Ag3Au2Sn in R32 was studied in r²SCAN, where its mean atomic volume equals 18.3 Å^3/atom.
bismuth oxysulfide (Bi2O2S) in Pnnm (under an applied pressure of 1.5 GPa) was studied in GGA-PBEsol, where its mean atomic volume equals 17.1 Å^3/atom.
Within GGA-PBEsol, TiNbCu2 in P4/mmm is found to have a mean atomic volume of 14.0 Å^3/atom.
PbHgF4 in I4/mcm was studied in r²SCAN, where its mean atomic volume equals 15.9 Å^3/atom.
C15H18N2O in P1 was studied in r2SCAN+rVV10, where its mean atomic volume equals 8.7 Å^3/atom.
Within r²SCAN, Sr2NiNpS5 in Cmc21 is found to have a mean atomic volume of 23.7 Å^3/atom.
Within r²SCAN, CaYMg2Au4 in R-3m is found to have a mean atomic volume of 20.6 Å^3/atom.
Within r2SCAN+rVV10, Ba6BiSb2I3 in C2/m is found to have a mean atomic volume of 45.5 Å^3/atom.
Within r2SCAN+rVV10, HfZnP in P3m1 is found to have a mean atomic volume of 17.4 Å^3/atom.
MgRuB in Cmcm was studied in r²SCAN, where its mean atomic volume equals 12.9 Å^3/atom.
Within HSE06, TaMnIrRh in I-4m2 (remark: doubtful: it relaxed to a cell whose proportions differ from the given one's by over 8%) is found to have a mean atomic volume of 15.1 Å^3/atom.
Rn in P63/mmc was studied in PET-MAD-S 1.6+D3(BJ) (machine-learned potential), where its mean atomic volume equals 66.4 Å^3/atom.
YZrRuIr in P4mm was studied in r²SCAN, where its mean atomic volume equals 18.7 Å^3/atom.
As measured, SrV4O9 (P4/n) has a volume of 13.19 Å³/atom (diffraction). SrV4O9 in P4/n was studied in r2SCAN+U, where its mean atomic volume equals 13.3 Å^3/atom.
Experimentally, unstrained InN (P63mc) has a volume of 15.39 Å³/atom (diffraction). zinc-blende indium(III) nitride (uniaxial strain ∥ [110]: +2%) was studied in GGA-PBEsol, where its mean atomic volume equals 15.5 Å^3/atom.
Within GGA-PBEsol, Ga2VPO8 in P-4 (2/2 superlattice) is found to have a mean atomic volume of 16.9 Å^3/atom.